First-principles data

Sc4Hf2C3S3 [C2/c, no. 15] by HSE06 hybrid DFT => calculated band gap 0.00 eV
KSF5 [Pnma, no. 62] by HSE06 hybrid DFT => calculated band gap 6.58 eV
YPt3B [P4mm, no. 99] by r2SCAN meta-GGA => calculated band gap 0.00 eV
Ba2CoPtN [P4/mmm], at 6 GPa by HSE06 hybrid DFT => calculated band gap 0.00 eV
SnWO4 [P21/c, no. 14] by HSE06 hybrid DFT => calculated band gap 3.14 eV; vs experiment: SnWO4 (β, P213): optical gap = 2.91 eV (powder, microcubes)
ordered CsGaBr1.5Cl1.5 [P1, no. 1] by DD-RSH-CAM => calculated band gap 6.41 eV
Mg3MoN4 [Pmn21] by r2SCANh => calculated band gap 4.22 eV
Na2ZrSe3 [C2/m] by GW (G0W0 from r2SCAN) => calculated band gap 2.61 eV
PtGeS4 [P2/m, no. 10] by HSE06 hybrid DFT => calculated band gap 1.82 eV
K2Ca2BiAs [P4mm, no. 99] by HSE06 hybrid DFT => calculated band gap 1.63 eV
Ti2FePdSb2 [I-42d, no. 122], at 5 GPa by DFT (PBEsol) => calculated band gap 0.80 eV
Sc2SI2 [R-3m] by HSE06 hybrid DFT => calculated band gap 0.00 eV
double perovskite Ba2YNbO6, -0.5% uniaxial deformation along [111] by HSE06@PBE => calculated band gap 4.89 eV; vs experiment: unstrained Ba2YNbO6 (Fm-3m): band gap = 3.8 eV (powder, diffuse reflectance)
Zr2Pt2Se7Te [P3m1], +1.2% shear strain between [1-100] and [11-20] by HSE06+D3(BJ) => calculated band gap 0.00 eV
Yb2GeSe4 [P21/m, no. 11] by HSE06 hybrid DFT => calculated band gap 1.09 eV
MgCu2SiSSe3 [Cm], +1.6% biaxial strain in the (001) plane, other dimensions held by DFT-LDA => calculated band gap 0.72 eV
USbSe [P4/nmm] by HSE06 hybrid DFT => calculated band gap 0.00 eV
Rb3Ge2Cl7 [I4/mmm, no. 139] by HSE06 hybrid DFT => calculated band gap 1.72 eV
Cs2CaMgBi2 [P-4m2, no. 115] by HSE06 hybrid DFT => calculated band gap 1.23 eV
Y3TaO7 [Cmcm, no. 63], +6.75% shear, axes [001] and [100] by HSE12s => calculated band gap 5.18 eV
BaYS2F [P4/mmm] by r2SCAN+rVV10 => calculated band gap 2.30 eV
C2H12O4S [P21/c, no. 14] by HSE06 hybrid DFT => calculated band gap 6.38 eV
KEuSiS4 [P21, no. 4] by HSE06 hybrid DFT => calculated band gap 1.11 eV; vs experiment: band gap = 1.72 eV
tetragonal CsO2 [I4/mmm, no. 139] by B3LYP => calculated band gap 2.48 eV
MgAgInSn [Cm, no. 8] by DFT-LDA => calculated band gap 0.00 eV
Rb2HgMnCl6 [Fm-3m, no. 225] by HSE06 hybrid DFT => calculated band gap 1.74 eV
Sr0.375Ca0.625SnO3 [Pnma, no. 62], random substitutional alloy by HSE06 hybrid DFT => calculated band gap 3.90 eV
RbNaHgF6 [P312, no. 149] by DFT-LDA (remark: doubtful: a missing or small moment may come from starting with too little spin, or none) => calculated band gap 0.00 eV
Ca3MnO4 [Pmmm, no. 47] by r2SCAN+U => calculated band gap 3.44 eV
Ti3CSb [Cmcm] by r2SCAN meta-GGA => calculated band gap 0.00 eV
Sr2RhO5 [Pnma, no. 62] by HSE06 hybrid DFT => calculated band gap 1.55 eV
CoPtGe [F-43m, no. 216] by HSE06 hybrid DFT => calculated band gap 0.00 eV